At the PET-MAD-S 1.6 (machine-learned potential) level, antifluorite Li2Se (space group Fm-3m, #225) (-1% [111] uniaxial strain) shows a ΔE vs. the undeformed cell of 0.339 meV per atom and a σ (uniaxial, tension positive) of -0.657 GPa.
At the DFT-PBE level, K3AuSe2 (space group R-3c, #167) shows a V/N of 36.1 Å³ per atom. In experiments on K3AuSe2 (R-3c), the volume is 34.49 Å³/atom (diffraction).
At the PET-OMAD-S (machine-learned potential) level, hcp Ru (at 3 GPa) shows a V/N of 13.2 Å³ per atom. In experiments on Ru (P63/mmc) at ambient pressure, the volume is 13.55 Å³/atom (diffraction).
According to PW91, fcc Li has a mean density of states in a window of roughly ±0.4 eV centred on EF of 0.476 states/eV per atom, a ħω_p (directional average) of 6.646 eV and a (ρλ)_avg over directions of 9.402 10⁻¹⁶ Ω m². Experiment gives Li (Im-3m) a plasma energy of 6.4 eV (by fitting optical data).
At the DFT-HSE06 level, TlYTe2 (space group R-3m, #166) shows a theoretical minimum direct band gap of 1.91 eV.
According to r²SCAN+rVV10, Cu2MgMn3O8 (space group R-3m, #166) has a formation energy from the elements of -1.92 eV atom⁻¹.
According to DFT-r2SCAN, RbAuP (space group Cmce, #64) has an electronic part of the relative permittivity (εel) of 6.74.
According to PBE, for the best-conducting or the mean polarisation, HfMoSi (space group F-43m, #216) (wavelength: 633, thickness: 10) has an energy ħω_pl of the lowest plasma resonance (highest-conductivity or mean polarisation) of 18.51 eV.